Computed values

Calculations on C$_{10}$H$_{14}$ClNO$_3$ (P2$_1$, No. 4) with r2SCAN+rVV10 yield an elastic stiffness C46 of 1.2 GPa.

Calculations on K2SnSb2Se6 (P-3) with r2SCAN+rVV10 shifted to the HSE06 gap yield a n$_o$(589 nm) of 3.39 and a n$_c$(589 nm) of 2.62.

With r2SCAN+rVV10, we obtain for Ba$_2$LaInTe$_4$ (P2/m, No. 10) an absolute value of eQV_zz/h at the indium nucleus of 13.4 MHz and a maximum indium nuclear quadrupole resonance (NQR) frequency of 2.22 MHz.

Calculations on ordered Mg$_{0.5}$Cd$_{0.5}$Te$_{0.25}$Se$_{0.75}$ (C2, No. 5) with HSE06 hybrid DFT yield a calculated VBM–CBM gap of 2.34 eV.

Calculations on C16H12N2O5 (P-1) with r2SCAN + spin-orbit coupling yield a magnitude of the valence-band spin splitting of 0.00 meV, a valence-band spin-splitting coefficient α of 0.00 eV Å, a spin splitting of the conduction band of 0.00 meV and a CB spin-splitting coefficient α of 0.00 eV Å.

Calculations on Gd$_3$Bi$_5$O$_{12}$ (I$\bar{4}$3m, No. 217) with r2SCAN meta-GGA yield an elastic stiffness C11 of 133 GPa, an elastic stiffness C12 of 33.1 GPa and an elastic stiffness C44 of 35.0 GPa.

With MS0, we obtain for TiMoS$_4$ (R3m, No. 160) an electronic DOS in a window of about ±0.2 eV centered on the Fermi energy of 0.237 states/eV per atom.

With r2SCAN shifted to the HSE06 gap, we obtain for ScAsO4 (Cmcm) a refractive index for 589 nm light polarised parallel to the a-axis of 1.78, a n (E ∥ b, λ = 589 nm) of 1.87 and a n$_c$(589 nm) of 1.84.

With AM05, we obtain for Ni3TeO6 (R3) a calculated smallest valence-to-conduction band separation at the same k-point of 0.32 eV. In the lab, it shows a band gap of 2.6 eV (single crystal, optical transmittance).

With r2SCAN meta-GGA, we obtain for Mn$_4$N$_3$ (I4/mmm, No. 139) a d$_{NN}$(Mn–N) of 2.02 angstrom.

Calculations on a Mg–vacancy defect pair ($\mathrm{Mg_{Ga}}$–$\mathrm{V_{N}}$) in alpha-GaN with HSE06 hybrid DFT (remark: shallow levels aren't counted) yield a most positive stable charge state of 2 e and a lowest stable charge state q$_{min}$ of 0 e.

Calculations on C13H13BrF3NO5 (P-1) with r2SCAN+rVV10 yield an energy above the hull (EAH) of 253 meV/atom, a cohesive energy (E$_{coh}$) of 4.80 eV per atom and a density of 1.81 g/cc.

Calculations on Li2SnTeO6 (Pnn2) with r2SCAN meta-GGA yield a V$_{zz}$(Sn) of -5.78 ×10²¹ V/m², an asymmetry parameter η of the Sn EFG tensor of 0.16, a V$_{zz}$(Te) of -4.22 ×10²¹ V/m² and an asymmetry parameter η of the Te EFG tensor of 0.33.

With r2SCAN+rVV10, we obtain for CoSCl (C2/m, No. 12) a volume per atom of 17.5 Å³/atom.

Calculations on SrAgSbS3 (P21/m) with r2SCAN meta-GGA yield an energy above the hull (EAH) of 99 meV/atom, a cohesive energy (E$_{coh}$) of 3.59 eV per atom, a density of 4.72 g/cc and a formation energy with SOC of -0.907 eV per atom.

Calculations on Cu2MgSSiTe3 (Cm) with r2SCAN and r2SCAN+rVV10 (remark: signs depend on the cell's orientation) yield a Pockels tensor component r$_{62}$ of 0.97 pm/V, a Pockels tensor component r$_{31}$ of 0.85 pm/V, a Pockels tensor component r$_{21}$ of 0.78 pm/V and a Pockels tensor component r$_{11}$ of 0.61 pm/V.